Simulation summary

crystal; space group; system; method; volume per atom [A^3/atom]; experimental value
rocksalt sodium iodide; -; -; DFT (PBE); 34.7; volume = 33.90 Å³/atom (diffraction)
antiperovskite InSc₃N; Pm3̄m; -; r2SCAN meta-GGA; 17.7; volume = 17.60 Å³/atom (diffraction)
Cd2SSe; P-4m2; +2% uniaxial strain along [001]; Stillinger-Weber (force field); 26.5; -
Sr9Ca9Ni2; R3m; -; r2SCAN meta-GGA; 44.9; -